With r2SCAN, we obtain for tetragonal Sr<sub>2</sub>RhPd<sub>3</sub>Ge<sub>4</sub> (space group P-4m2, No. 115) a small-sphere absorption in water over the 400–700 nm range of 32 μm²/μm³ and a small-sphere absorption in water over the 700–1350 nm range of 4.6 μm²/μm³.

With r2SCAN+U, we obtain for tetragonal BaGdCuFeO<sub>5</sub> (space group P4mm, No. 99) an energy offset ΔE to the next same-spin valence band of 0.62 eV.

Calculations on Ba3GeS5 (space group P-43m) with r2SCAN yield a formation energy per atom of -1.80 eV atom⁻¹.

Calculations on a (112)-oriented surface of tetragonal Ba<sub>5</sub>Si<sub>3</sub> (space group P4/ncc, No. 130) (top layer Ba, then Ba and Ba) with r2SCAN yield an azimuthally averaged tensile surface stress of 0.9 N/m.

With r2SCAN+rVV10, we obtain for triclinic C<sub>40</sub>H<sub>20</sub>F<sub>10</sub>O<sub>6</sub> (space group P-1, No. 2) an electron occupation of the 2p subshell per fluorine atom of 5.2 and a centroid of the occupied F 2p PDOS (E<sub>VBM</sub> = 0) of -6.82 eV.

With HSE06 with spin–orbit coupling, we obtain for electron transport in tetragonal Mg<sub>2</sub>SnSiP<sub>4</sub> (space group I-4, No. 82) a thermopower S with 1e+18 carriers/cm³ at 600 K of -563 μV K⁻¹, a thermopower S with 1e+19 carriers/cm³ at 600 K of -369 μV K⁻¹, a thermopower S with 1e+20 carriers/cm³ at 600 K of -199 μV K⁻¹ and a thermopower S with 1e+21 carriers/cm³ at 600 K of -82 μV K⁻¹.

Calculations on MgZn3O4 (space group Pm) with vdW-DF3-opt1 yield a V/N of 11.8 Å3/atom.

Calculations on monoclinic Ba<sub>2</sub>Bi<sub>2</sub>O<sub>5</sub> (space group P2<sub>1</sub>/c, No. 14) (ε_[010] = +1.5%, uniaxial) with r2SCAN+D4 yield a conduction-band effective mass of 0.56 m0.

With r2SCAN, we obtain for ThCoSn (space group P-62m) a Th 6d partial density of states at the Fermi level per eV per Th atom of 0.28, a Th 5f partial density of states at the Fermi level per eV per Th atom of 0.066, a Co 3d partial density of states at the Fermi level per eV per Co atom of 0.28, a Sn 5s partial density of states at the Fermi level per eV per Sn atom of 0.012 and a Sn 5p partial density of states at the Fermi level per eV per Sn atom of 0.073.

With PET-MAD-S 1.6 (machine-learned potential), we obtain for tetragonal Nb<sub>3</sub>Ru<sub>4</sub>Cu (space group I4/mmm, No. 139) a V/N of 15.1 Å3/atom.

With r2SCAN+rVV10, we obtain for monoclinic C<sub>4</sub>H<sub>6</sub>N<sub>6</sub>O<sub>3</sub> (space group C2/c, No. 15) a V/N of 9.2 Å3/atom. Experiment gives it a volume of 9.76 Å³/atom (100 K, diffraction).

With r2SCAN, we obtain for hexagonal HfSiC<sub>2</sub> (space group P6<sub>3</sub>mc, No. 186) a K<sub>0</sub> of 175 GPa.

With r2SCAN, we obtain for Ge 3d core electrons in cubic germanium selenide (reference: germanium, in space group 227) a BE relative to E<sub>F</sub> of 30.35 eV, a core-level binding energy shift of 0.99 eV, an initial-state component of the XPS chemical shift of 1.11 eV and a final-state relaxation component of ΔBE of -0.11 eV.

With r2SCAN+rVV10, we obtain for monoclinic BaAs<sub>2</sub>P (space group C2/m, No. 12) a modulus of rigidity of 24.6 GPa, a modulus of elasticity of 62.3 GPa, a Poisson's ratio (μ) of 0.27, a crystal density of 4.95 g/cc, a bulk modulus B of 43.9 GPa and an elastic anisotropy index Aᵁ of 0.30.

With r2SCAN, we obtain for LaAg4Al8 (space group I4/mmm) a modulus of rigidity of 48.9 GPa, a modulus of elasticity of 125 GPa, a Poisson's ratio (μ) of 0.28, a crystal density of 5.63 g/cc, a bulk modulus B of 93.8 GPa and an elastic anisotropy index Aᵁ of 0.03.

With r2SCAN, we obtain for monoclinic CaMgSn (space group P2<sub>1</sub>/m, No. 11) an elastic stiffness C46 of 0.6 GPa.